First-principles data

Calculations on Mg₂AgInSe₄ [I4̄2m] with PBEsol yield an elastic tensor component C13 of 44.06 GPa, an elastic tensor component C33 of 58.07 GPa, an elastic tensor component C44 of 20.28 GPa, a Poisson's ratio (Voigt–Reuss–Hill average) of 0.370, a longitudinal sound speed in the polycrystalline material of 3.886 km/s and a S-wave velocity of the polycrystalline material of 1.763 km/s.

With PBEsol, we obtain for Sr₂PtZn [R3m] an elastic tensor component C13 of 11.78 GPa, an elastic tensor component C33 of 27.61 GPa, an elastic tensor component C44 of 6.11 GPa, a direction-averaged ωp of 3.614 eV, a ħω_p,ab of 3.615 eV and a c-axis Drude plasma frequency of 3.611 eV.

With HSE06, we obtain for ZnSiN2 [I-42d] an elastic tensor component C13 of 171.5 GPa, an elastic tensor component C33 of 309.2 GPa, an elastic tensor component C44 of 185.5 GPa, a Poisson's ratio (Voigt–Reuss–Hill average) of 0.252, a longitudinal sound speed in the polycrystalline material of 8.876 km/s and a S-wave velocity of the polycrystalline material of 5.111 km/s.

In experiments on HfN (Fm-3m), the Poisson's ratio is 0.28 (sound velocity). With PBEsol, we obtain for HfN [P63/mmc] an elastic tensor component C13 of 141.5 GPa, an elastic tensor component C33 of 583.7 GPa, an elastic tensor component C44 of 140.1 GPa, a Poisson's ratio (Voigt–Reuss–Hill average) of 0.244, a longitudinal sound speed in the polycrystalline material of 6.084 km/s and a S-wave velocity of the polycrystalline material of 3.540 km/s.